First-principles data

[r2SCAN with HSE06 band edges] 3C-SiC(001)/PdSn4 interface (remark: this method failed its lab check): barrier height Φ_Bn = 0.60 eV, barrier height Φ_Bp = 1.62 eV
[r2SCAN+rVV10] stannite Cu2HgSiTe4 [I-42m], neutral mercury vacancy, μ_Hg at the Hg-rich limit: unrelaxed defect formation energy = 1.01 eV, change in net magnetisation = 0.0 Bohr magnetons
[DFT-PBEsol] ordered In0.5Al0.5N [Pmc2_1]: incompressibility = 166 GPa
[DFT-r2SCAN] La3ZnIn2 intermetallic [P4/mmm]: elastic tensor component C11 = 68.4 GPa, elastic tensor component C12 = 36.6 GPa, elastic tensor component C13 = 41.9 GPa, elastic tensor component C33 = 66.2 GPa, elastic tensor component C44 = 38.9 GPa, elastic tensor component C66 = 34.1 GPa
[HSE06 + spin-orbit coupling] Ba2ZnSbP [P2_1/m]: intrinsic carrier concentration at 600 K = 8.3e+15 cm^-3, intrinsic carrier concentration at 900 K = 3.4e+17 cm^-3
[DFT-HSE06] Ba2Ga2SiO7 [P2_1]: high-frequency relative permittivity = 2.96, index of refraction (n) = 1.72, double refraction = 0.004, optical reflectivity at photon energies below E_g = 0.070, electronic dipole polarizability = 17.5 Å³ per formula unit
[SG4] Sn3GeSi2 [P3m1], indium replacing tin (site 5 of 6), 1 out of 18: theoretical electronic gap between occupied and empty levels = 0.000 eV
[DFT-r2SCAN] ordered Ba0.5Sr0.5Pd5 [Pmmm]: magnitude of the Sr quadrupole coupling constant = 38.4 MHz, max. NQR freq. (Sr) = 6.40 MHz
[r2SCAN+rVV10] CsLiHg2Cl6 (cesium lithium mercury chloride) [R-3]: theoretical VBM–CBM gap = 3.07 eV
[DFT-r2SCAN] La3PtAg2 [Cmmm]: absorption cross section per particle volume (C_abs/V) for a small sphere immersed in water, 400 to 700 nm = 25 μm²/μm³, absorption cross section per particle volume (C_abs/V) for a small sphere immersed in water, 700 to 1350 nm = 8.1 μm²/μm³
[DFT-r2SCAN] Cs2KCo3Se6 (cesium potassium cobalt selenide) [C2/m]: lowest ω_opt(Γ) (< 0 if imaginary) = 51.67 cm-1
[r2SCAN shifted to the HSE06 gap + spin-orbit coupling] Bi(SO4)F [Pnma]: refractive index along the a axis at 589 nm = 1.88, index of refraction along b at a wavelength of 589 nm = 1.89, RI at 589 nm (along c) = 1.87
[DFT-r2SCAN] RuO2F [Pnna]: E_hull = 67 meV atom⁻¹, cohesion energy = 4.46 eV atom⁻¹, crystal density = 4.74 g/cm3
[DFT-r2SCAN] La5Mg4In [P4/mmm]: mean atoms-in-molecules (AIM) basin volume for La = 31.4 Å^3, mean atoms-in-molecules (AIM) basin volume for Mg = 30.0 Å^3, mean atoms-in-molecules (AIM) basin volume for In = 37.8 Å^3
[DFT-r2SCAN] BaMg2Ag intermetallic [R3m]: barium site moment = 0.04 Bohr magnetons
[DFT-r2SCAN] Ag2ScInS4 (silver scandium indium sulfide) [I-4]: Sc–S nearest-neighbor distance = 2.45 angstrom, In–S nearest-neighbor distance = 2.47 angstrom, Ag–S nearest-neighbor distance = 2.56 angstrom
[DFT-r2SCAN] FePd2Pt5 intermetallic [P4/mmm]: total magnetic moment per atom = 0.72 Bohr magnetons per atom
[DFT-r2SCAN] Ir5Pt intermetallic [P4/mmm]: imaginary dielectric function ε_2 (interband only) at 0.5 eV = 193, imaginary dielectric function ε_2 (interband only) at 0.75 eV = 99, imaginary dielectric function ε_2 (interband only) at 1 eV = 58, imaginary dielectric function ε_2 (interband only) at 1.25 eV = 43, imaginary dielectric function ε_2 (interband only) at 1.5 eV = 37, imaginary dielectric function ε_2 (interband only) at 2 eV = 32
[DFT-r2SCAN] ScZr4Zn intermetallic [C2/c]: imaginary dielectric function ε_2 (interband only) at 0.5 eV = 85, imaginary dielectric function ε_2 (interband only) at 0.75 eV = 71, imaginary dielectric function ε_2 (interband only) at 1 eV = 55, imaginary dielectric function ε_2 (interband only) at 1.25 eV = 43, imaginary dielectric function ε_2 (interband only) at 1.5 eV = 33, imaginary dielectric function ε_2 (interband only) at 2 eV = 23
[DFT-PBEsol] NbWV2Ge2 [P4mm]: lowest ω_opt(Γ) (< 0 if imaginary) = 82.84 cm-1
[DFT-r2SCAN] Y4AuS2 (yttrium gold sulfide) [Cmcm]: lightness (L*) = 68, CIELAB a* = 2, b* (CIELAB color) = 5, CIELAB chroma C* = 5
[DFT-r2SCAN] rhombohedral holmium oxyfluoride, calculated at 300 K: phonon thermal conductivity along the a axis = 7.5 W m-1 K-1, LTC along the b-axis = 7.5 W m-1 K-1, c-axis lattice thermal conductivity = 5.1 W m-1 K-1
[DFT-r2SCAN] PdPt2Se4 (palladium platinum selenide) [Fd-3m]: V_zz at the Pd nucleus = 0.00 ×10²¹ V/m², V_zz at the Se nucleus = -3.01 ×10²¹ V/m², η_Q(Se) = 0.00
[DFT-r2SCAN] LaNi2GeN [Cmcm]: absorption cross section per particle volume (C_abs/V) for a small sphere immersed in water, 400 to 700 nm = 23 μm²/μm³, absorption cross section per particle volume (C_abs/V) for a small sphere immersed in water, 700 to 1350 nm = 6.0 μm²/μm³
[DFT-r2SCAN] Ba3PtAu intermetallic [C2/m]: unscreened plasma frequency = 2.68 eV, root mean square (RMS) electron velocity on the Fermi surface = 4.00 ×10⁵ m/s, ρ·λ = 29.5 ×10⁻¹⁶ Ω m², ħω_p,min = 2.55 eV, highest plasma frequency ω_p in any direction = 2.88 eV, electrical resistivity times electron mean free path (ρ·λ) for transport along the best axis = 25.5 ×10⁻¹⁶ Ω m²
[r2SCAN+rVV10] Ga2AlAsTe3 [Cm], calculated at 300 K: median heat-carrier MFP = 38 nm, median heat-carrier speed = 1.6 km s⁻¹, median relaxation time τ of the heat carriers = 25 ps
[DFT-r2SCAN] Ca3Pt2Ge4 (calcium platinum germanide) [C2/m]: Pt 5d orbital occupancy per atom = 9.1, Pt 5d-band center vs. E_F (occupied states) = -3.74 eV, Ge 4s orbital occupancy per atom = 1.6, Ge 4s-band center vs. E_F (occupied states) = -8.69 eV, Ge 4p orbital occupancy per atom = 3.2, Ge 4p-band center vs. E_F (occupied states) = -3.03 eV
[r2SCAN shifted to the HSE06 gap + spin-orbit coupling] BiI2F [Immm]: n(0) = 2.58, high-frequency relative permittivity = 6.68, n at 589 nm = 3.35, long-wavelength birefringence = 1.012, birefringence (λ = 589 nm) = 2.035, threshold energy for direct absorption of 1 per micrometer = 2.15 eV
[r2SCAN+U+rVV10] CuO2 [P21/c]: volume per atom = 9.7 Å³/atom [measured: CuO2 (Fmmm): volume = 18.93 Å³/atom (diffraction)]
[DFT-r2SCAN] Hf5WCo4 [P4/mmm]: crystal density = 13.26 g/cm3, average nearest-neighbor distance = 2.759 angstrom, a-axis length = 3.192 angstrom, unit-cell edge length c = 16.13 angstrom, ⟨d⟩ from the W site to its 8 NNs = 2.839 angstrom
[r2SCAN+rVV10] ordered Mg0.5Hg0.5Te [Pmn2_1]: E_form = -0.58 eV atom⁻¹
[r2SCAN+rVV10 shifted to the HSE06 gap] C3H8NNaO6S [P2_1/c]: n(0) = 1.57, high-frequency relative permittivity = 2.46, n at 589 nm = 1.58, long-wavelength birefringence = 0.033, birefringence (λ = 589 nm) = 0.033, constringence = 71